With HSE03, we obtain for Nb3Ga2 in P4/mbm, #127 an atomic volume of 16.7 Å^3/atom. Measurements on it find a volume of 16.77 Å³/atom (diffraction).